Calculated properties

formula & symmetry & system & functional & remark & result & lab value \\
\hline
Ba$_{3}$Sr$_{5}$ & Cmmm & - & DFT-r2SCAN & - & crystal binding energy relative to isolated atoms 1.87 eV/atom; crystal density 2.91 g/cm³ & - \\
Na2SrAg2As2 & R-3m & - & DFT-HSE06 & - & calculated min. direct gap 0.08 eV; calculated E$_{g}$ (with SOC) 0.00 eV & - \\
ZrSiAs2 & Pm & - & DFT-r2SCAN & - & single-crystal elastic constant C46 -2.1 GPa & - \\
Mg$_{7}$In$_{2}$Ga & P3m1 & - & DFT-r2SCAN & - & ratio of absorption cross-section to particle volume for a small sphere suspended in water at wavelengths of 400 to 700 nm 6.8 μm²/μm³; ratio of absorption cross-section to particle volume for a small sphere suspended in water at wavelengths of 700 to 1350 nm 4.9 μm²/μm³ & - \\
Sn$_{4}$AsSe$_{6}$ & Cc & - & r²SCAN+rVV10 & - & 4p orbital population per Se atom (occupied states) 4.4; band center ε_4p − E$_{F}$ of occupied Se states -2.92 eV & - \\
anti-K2NiF4-type Ca$_{4}$Bi$_{2}$O & - & hole transport & r²SCAN with spin–orbit coupling & The undoped crystal's own electrons and holes change the coefficient by 10 μV/K or more up to 10¹⁸ per cm³ at 900 K, and the second set's often at heavier doping and lower temperature too. Those values hang on the gap, and on giving electrons and holes the same relaxation time. r2SCAN usually makes a gap too narrow. HSE06 gives these bands a gap of 0.87 eV & S at carrier concentration 1e+18 cm⁻³ and T = 900 K 345 μV K⁻¹; S at carrier concentration 1e+19 cm⁻³ and T = 900 K 339 μV K⁻¹; S at carrier concentration 1e+20 cm⁻³ and T = 900 K 163 μV K⁻¹ & - \\
In$_{2}$ZnGeN$_{4}$ & I-4 & - & DFT-PBEsol & without LO-TO splitting & highest phonon wavenumber at q = 0 (without LO–TO splitting) 675 cm⁻¹ & - \\
MgHfO$_{3}$ & R-3 & free carriers (electrons) & HSE06 with spin–orbit coupling & - & S at carrier concentration 1e+18 cm⁻³ and T = 300 K -776 μV K⁻¹; S at carrier concentration 1e+19 cm⁻³ and T = 300 K -577 μV K⁻¹; S at carrier concentration 1e+20 cm⁻³ and T = 300 K -379 μV K⁻¹; S at carrier concentration 1e+21 cm⁻³ and T = 300 K -182 μV K⁻¹ & - \\
La$_{4}$SbTeSe$_{2}$ & Imma & - & r²SCAN+rVV10 & - & reflectivity at 450 nm 26 %; reflectivity at 550 nm 24 %; reflectivity at 633 nm 19 %; reflectivity at 650 nm 18 % & - \\
La$_{3}$Mg$_{3}$PdIn$_{2}$ & P-62m & - & DFT-r2SCAN & - & average Bader volume per La atom 26.6 Å³; average Bader volume per Mg atom 10.7 Å³; average Bader volume per Pd atom 45.7 Å³; average Bader volume per In atom 44.1 Å³ & - \\
Ba$_{7}$Pd$_{2}$In$_{2}$ & Cmmm & - & DFT-r2SCAN & - & EFG tensor eigenvalue V$_{zz}$ for Pd -4.40 ×10²¹ V/m²; η$_{Q}$(Pd) 0.11; abs(C$_{Q}$) for Pd 70.1 MHz; Pd NQR frequency ν$_{NQR}$ (highest line) 21.0 MHz; EFG tensor eigenvalue V$_{zz}$ for In 5.31 ×10²¹ V/m²; η$_{Q}$(In) 0.85 & - \\
Cu & - & - & DFT-r2SCAN & - & single-crystal elastic constant C11 202 GPa; single-crystal elastic constant C12 144 GPa; single-crystal elastic constant C44 91.4 GPa & C11 = 168.4 GPa (cubic, single crystal, 298 K), C12 = 121.4 GPa (single crystal, 300 K), C44 = 75.7 GPa (fcc) \\
amorphous Al46Zr30Si15Hf9 oxide & - & - & r²SCAN+rVV10 & a learned potential made the glass & harmonic vibrational heat capacity per unit mass at 500 K 0.664 kJ/(kg K); harmonic vibrational heat capacity per unit mass at 600 K 0.695 kJ/(kg K) & - \\
Hf0.49La0.21Zr0.17Al0.13O1.67N0.11 glass & - & - & r²SCAN+rVV10 & a learned potential made the glass & harmonic vibrational heat capacity per unit mass at 500 K 0.378 kJ/(kg K); harmonic vibrational heat capacity per unit mass at 600 K 0.391 kJ/(kg K) & - \\
CrAl & P4/nmm & - & DFT-HSE06 & - & calculated bandgap 0.0 eV & - \\
Ba2PbF6 & Immm & - & DFT-r2SCAN & - & unit-cell edge length a 4.324 Å; b-axis length 6.103 Å; c-axis length 12.92 Å; crystal density 5.806 g/cm³; average distance from each atom to its closest neighbor 2.601 Å & - \\